Computed values

r²SCAN predicts that the calcium titanium oxide Ca4Ti3O10 (space group No. 61) has a mean atomic volume of 11.7 A^3/atom.

GGA-PBEsol predicts that the Mg-Lu-Ag compound MgLu2Ag (space group No. 225) has a mean atomic volume of 23.0 A^3/atom.

vdW-DF2 predicts that the Nb-V-Cr-Fe compound Nb6V4CrFe (space group No. 12) has a mean atomic volume of 16.2 A^3/atom.

In the lab, CeCuGe (P63/mmc) shows a volume of 21.15 Å³/atom (diffraction). PET-OMat-S (machine-learned potential) gives CeCuGe (space group P63/mmc) a mean atomic volume of 20.6 A^3/atom.

r²SCAN+rVV10 predicts that MgIn2Se2S2 (space group R-3m) has a mean atomic volume of 25.5 A^3/atom.

r²SCAN predicts that the dysprosium scandium antimonide DyScSb2 (space group No. 166) has a mean atomic volume of 27.5 A^3/atom.

r²SCAN gives the calcium ruthenium boride CaRu2B2 (space group No. 15) a mean atomic volume of 14.1 A^3/atom.

r²SCAN predicts that the chromium aluminum germanide CrAlGe (space group No. 22) has a mean atomic volume of 14.5 A^3/atom.